Calculated properties

Formula  Symmetry  System  Functional  Remark  Result  experiment
orthorhombic WMoIrCu  No. 25  uniaxially strained by +2% along [010]  PET-OMat-S (machine-learned potential)  -  average volume per atom 14.7 Å³/atom  -
Zn2FeAl3O8  R-3m  at 300 K  r2SCAN+U  -  upper cut-off frequency enclosing 50% of the integrated spectral thermal conductivity κ(ω) for 100 nm grains 121 cm⁻¹; upper cut-off frequency enclosing 90% of the integrated spectral thermal conductivity κ(ω) for 100 nm grains 319 cm⁻¹  -
rhombohedral silver aluminum disulfide  No. 166  -  DD-r2SCANH+SOC  -  calculated minimum vertical band gap 3.588 eV  AgAlS2 (I-42d): band gap = 3.13 eV (single crystal, room-temperature gap)
monoclinic molybdenum oxytrichloride  No. 14  neutral oxygen vacancy (V_O), calculated in a cell of 40 atoms  LDA  doubtful: the moment doesn't fit the electron count, so bands are partly filled on this k-mesh  total spin moment per cell 9.811 μ_B; largest atomic spin magnetic moment 2.272 μ_B  -
YRuGa2  Pnma  -  r2SCAN  -  average volume per atom 18.5 Å³/atom  -
Na2PdF3Br  Amm2  -  r2SCAN  -  lowest ω_opt(Γ) (< 0 if imaginary) -55.38 cm⁻¹  -
trigonal IrPt2  No. 164  -  LAK  -  average volume per atom 15.5 Å³/atom  -
orthorhombic ZnGa6Al  No. 38  -  r2SCAN  -  imaginary dielectric function ε_2 (interband only) at 3 eV 12; imaginary dielectric function ε_2 (interband only) at 5 eV 1.8  -
tetragonal Mn2Ni5Ge  No. 123  -  r2SCAN  -  shear modulus 81 GPa; elastic modulus 211 GPa  -
hexagonal Pt4Sb3As  No. 187  -  r2SCAN  -  absorption cross section per particle volume (C_abs/V) for a small sphere immersed in water, 400 to 700 nm 20 μm²/μm³; absorption cross section per particle volume (C_abs/V) for a small sphere immersed in water, 700 to 1350 nm 3.2 μm²/μm³  -
tetragonal VCrPt6  No. 123  -  r2SCAN  -  C11 360 GPa; C12 194 GPa; C13 190 GPa; C33 359 GPa; C44 124 GPa; C66 135 GPa  -
hexagonal PtNi5  No. 187  biaxially strained by +0.75% in the (0001) plane  PBEsol+SOC  -  DOS within ~0.2 eV of E_F 2.008 states/eV per atom; largest atomic spin magnetic moment 0.695 μ_B; largest absolute orbital contribution to an atom's magnetic moment 0.066 μ_B  -
orthorhombic PrRhO3  No. 62  at a temperature of 300 K  r2SCAN  -  median phonon MFP for thermal transport 28 nm; median speed of heat-carrying phonons 2.8 km/s; median lifetime of heat-carrying phonons 10 ps  -
Pt2AuSn4  R-3m  -  PBEsol  -  DOS within ~0.2 eV of E_F 0.320 states/eV per atom  -
thiospinel magnesium thiochromite  -  -  r2SCAN  -  calculated electronic band gap 1.69 eV  -
TbCoC2  Amm2  -  r2SCAN  -  reflectance dip wavelength 570 nm; reflectance at the dip minimum 33 %  -